Simulation summary

crystal  space group  system  lab value  functional  remark  result
Hf3V2C3N2  I4/mmm  -  -  DFT-PBEsol  -  V/N 10.7 Å3/atom
Sc4Zr5  I4/mmm  -  -  DFT (r2SCAN)  -  Sc 3d contribution to N(EF) in states per eV per Sc atom 1.02; Zr 4d contribution to N(EF) in states per eV per Zr atom 1.26
Sr2Pt4In3Sb  P-4m2  -  -  DFT (r2SCAN)  -  avg. Bader vol. (Sr) 19.5 Å3; avg. Bader vol. (Pt) 27.9 Å3; avg. Bader vol. (In) 19.8 Å3; avg. Bader vol. (Sb) 24.3 Å3
RhAgCu2  Pmm2  -  -  DFT-PBEsol  -  bulk elastic modulus 175 GPa
La9AlSn2  P4/mmm  -  -  DFT (r2SCAN)  -  Sn 5s PDOS per atom integrated over occupied states 1.3; barycentre of the filled part of the Sn 5s band referenced to the Fermi energy -7.11 eV; Sn 5p PDOS per atom integrated over occupied states 2.9; barycentre of the filled part of the Sn 5p band referenced to the Fermi energy -1.88 eV
marcasite-type OsP2  -  -  volume 14.45 Å³/atom (120 K, diffraction)  PBE0  -  V/N 14.5 Å3/atom
Li2MnFe(BO3)2  Cc  -  -  r2SCAN+U  -  electric field gradient Vzz at Mn 2.46 ×10²¹ V/m²; EFG asymmetry (Mn) 0.41; size of the Mn NMR quadrupolar coupling CQ 19.6 MHz; max. NQR freq. (Mn) 5.70 MHz; electric field gradient Vzz at Fe 16.5 ×10²¹ V/m²; EFG asymmetry (Fe) 0.19
La2In3Si2  C2/m  -  -  DFT (r2SCAN)  -  mean Bader charge on lanthanum atoms 1.33 e; mean Bader charge on indium atoms -0.24 e; mean Bader charge on silicon atoms -0.98 e
TlPtH2Cl8  C2/m  -  -  r2SCAN+rVV10  -  V/N 23.1 Å3/atom
SrPb2Bi  P4/mmm  (212) surface  -  r2SCAN+rVV10  perhaps lowered by a distortion  surface formation energy 0.56 J/m^2
FeV3(PO4)6  R3  -  -  Slack's formula on r2SCAN+U's elastic constants  -  lattice thermal conductivity estimated with the Slack equation at room temperature 4.79 W/(m·K)
Ba3MnSb2O9  P-3m1  -  -  r2SCAN+U shifted to the HSE06 gap  -  index of refraction at 589 nm for light polarized perpendicular to the c-axis 2.13; refractive index along the c axis at 589 nm 2.25
interface of HgxMg1−xS (x = 0.3125) with Ge grown on GaAs(110)  -  -  -  HSE06 with spin–orbit coupling  -  valence band lineup (Hg0.3125Mg0.6875S measured from Ge) -2.107 eV; calculated band gap Eg of Hg0.3125Mg0.6875S 2.590 eV; calculated band gap Eg of Ge 0.711 eV
Ba(OH)I (100)  Pnma  I-terminated, with O beneath  -  r2SCAN+rVV10  -  surface formation energy 0.48 J/m^2
M'-type YTaO4  -  yttrium-on-tantalum antisite (Y_Ta)  -  r2SCAN with HSE06 band edges  further charges may be stable  FWHM at room temperature of the luminescence from electron capture by a centre of charge -1 0.65 eV
AgGa3As2Te2 (114)  P-4m2  -  -  r2SCAN+rVV10  -  surface formation energy 0.55 J/m^2
bixbyite In2O3  -  molybdenum-zinc pair (Mo_In–Zn_In)  -  DFT (r2SCAN)  -  association energy for Mo_In^{3+} + Zn_In^{-} → (Mo_In-Zn_In)^{2+} (isolated defects minus complex) 1.41 eV; association energy for Mo_In^{2+} + Zn_In^{-} → (Mo_In-Zn_In)^{+} (isolated defects minus complex) 1.00 eV
Ca8ZnAg3  P422  -  -  DFT (r2SCAN)  -  V/N 31.0 Å3/atom
SrTiTeO6  P-31c  -  -  hybrid DFT (HSE06)  -  calculated smallest direct band-gap energy Eg,dir 4.51 eV; calculated electronic band gap Eg with SOC included 4.39 eV; calculated Eg^dir (with SOC) 4.50 eV
C13H12BrF3O2  P21  -  -  r2SCAN+rVV10  -  avg. Bader vol. (C) 9.3 Å3; avg. Bader vol. (H) 6.1 Å3; avg. Bader vol. (O) 16.8 Å3; avg. Bader vol. (Br) 34.3 Å3; avg. Bader vol. (F) 15.7 Å3
FeCoB  Fmmm  j: 1.0, double counting: fixed, bands: r2scan, kelvin: 600  -  r2SCAN+DMFT at 600 K with J = 1 eV and a fixed double counting  -  magnetic-ion character at the poorer band edge in DMFT, set to 0 if gapless or if a wide band determines the gap 0.00 %
CaPb3Se4  Cmmm  -  -  DD-RSH-CAM+SOC  -  calculated Eg^dir 0.335 eV
AgAuCr2Se4  P-6m2  -  -  DFT (r2SCAN)  -  B/G 3.72; longitudinal wave velocity 3.67 km s⁻¹; transverse wave speed cT 1.64 km s⁻¹; average speed of sound 1.85 km s⁻¹; characteristic Debye temperature Θ 194 K; lower limit of lattice thermal conductivity 0.48 W/(m·K)
SrFe2(SO3)4  P2/m  -  -  r2SCAN+U  -  V/N 13.8 Å3/atom
Ra3Si4P6  P21/m  -  -  r2SCAN+rVV10  -  energy above the ground-state hull 0.0 meV/atom; E_coh 4.27 eV per atom; ρ 4.96 g/cm³; energy of formation including the spin-orbit interaction -0.763 eV per atom
Mg4In4Ga  I4/mmm  -  -  DFT (r2SCAN)  -  unscreened Drude plasma energy 7.40 eV; lowest principal unscreened plasma frequency 7.31 eV; ħω of the lowest plasmon 11.64 eV; −ε′/ε″ (633 nm) 1.5; opaque-surface solar absorptance α_sol 14 %; visible light transmittance of a 10 nm film 12 %
Rb2NiPd3F12  C2  -  -  r2SCAN+U  -  highest spin moment in any atom-centred sphere 1.72 μ_B
BaMg2Ge2  I4/mmm  -  -  DFT (r2SCAN)  -  Re(ε) at 633 nm 11; imaginary permittivity ε″ at 633 nm 18
SnSiO3  R-3  holes  -  r2SCAN with spin–orbit coupling  -  absolute Seebeck coefficient S(T = 900 K) at doping level N = 1e+18 cm⁻³ 535 uV/K; absolute Seebeck coefficient S(T = 900 K) at doping level N = 1e+19 cm⁻³ 338 uV/K; absolute Seebeck coefficient S(T = 900 K) at doping level N = 1e+20 cm⁻³ 158 uV/K
interface of Ge with Al0.8125Ga0.1875P0.875Sb0.125 grown on Ge(110)  -  -  -  HSE06 with spin–orbit coupling  this method failed a lab check: barrier for electrons  conduction band lineup (Al0.8125Ga0.1875P0.875Sb0.125 measured from Ge) -0.137 eV
Pb6SSe5  C2/m  -  -  DFT-PBEsol  -  formation energy -0.54 eV per atom
KNa2BiBr6  R3  +1.6% biaxial strain in (0001), no Poisson relaxation  -  hybrid DFT (HSE06)  without LO-TO splitting  ω_max(Γ) 159 cm-1